Simulation summary

Calculations on Ba8Ga2Zn (No. 12) with r2SCAN yield a dNN(Ba–Ga) of 3.34 Å and a dNN(Ba–Zn) of 3.53 Å.
With r2SCAN, we obtain for AsBa2Se (No. 141) a density of 4.64 g/cm^3, a ΔE vs. competing phases of 143 meV atom⁻¹ and an E_coh per atom of 4.07 eV atom⁻¹.
Calculations on a N3Pt6Ru3Ti7(100) slab (No. 221) with r2SCAN yield a surface energy γ of 2.25 J m-2.
With r2SCAN, we obtain for FeLa3Si3 (No. 12) a formation energy of -0.64 eV atom⁻¹.
As measured, TaN (P-6m2) has a bulk modulus of 351 GPa (powder, in situ high-pressure X-ray diffraction). Calculations on theta-TaN (P-6m2) with r2SCAN yield an incompressibility of 361 GPa.
With HSE06, we obtain for Li_Ga-S_O in β-Ga2O3 a total spin moment for q = +2 of 0 Bohr magnetons, a total spin moment for q = 0 of 0 Bohr magnetons and a total spin moment for q = -2 of 0 Bohr magnetons.
With r2SCAN, we obtain for Be2H2PRb (No. 63) (for T = 600 K) a 50% thermal conductivity accumulation frequency of 156 cm^-1 and a 90% thermal conductivity accumulation frequency of 561 cm^-1.
With r2SCAN, we obtain for β-AgLi (No. 221) a transition temperature Tc calculated with μ* set to 0.10 of 0.34 K and a transition temperature Tc calculated with μ* set to 0.16 of 0.00 K.
Calculations on CGaHfNb (No. 164) with r2SCAN yield an incompressibility of 167 GPa.
With r2SCAN with HSE06 band edges, we obtain for the point defect V_O in BCl2O3RbZn2 (No. 155) (remark: further charges may be stable) a free-to-bound emission linewidth at 300 K (electron capture in charge state +2) of 0.75 eV.
With r2SCAN, we obtain for Pt2RuSn4 (No. 166) a bandgap calculated with spin–orbit coupling (SOC) of 0.00 eV.
Calculations on interstitial B in CsNbB2O6 (Pmn21) with HSE06 yield a (+3/+2) charge transition level below the CBM of 1.51 eV.
Calculations on CdTa2O6 (C2/m) with PBEsol yield a calculated energy band gap of 3.73 eV.
With r2SCAN, we obtain for AsNa3S3 (No. 198) a Fröhlich α (electrons) of 6.31 and an averaged LO-phonon energy ELO of 28 meV.
Calculations on a beta-O2Pt(100) slab (No. 58) (11.2 Å thick film) with SevenNet-l3i5 (machine-learned potential) yield a surface energy γ of 1.34 J m-2.
Calculations on LaPdRh (No. 74) with r2SCAN yield an ωp of 3.41 eV, a r.m.s. Fermi speed of 3.90 ×10⁵ m/s, a product of resistivity and mean free path of 17.0 ×10⁻¹⁶ Ω m², a minimum plasma frequency of 3.28 eV, a largest principal plasma frequency of 3.64 eV and a ρλ product along the best axis of 15.1 ×10⁻¹⁶ Ω m².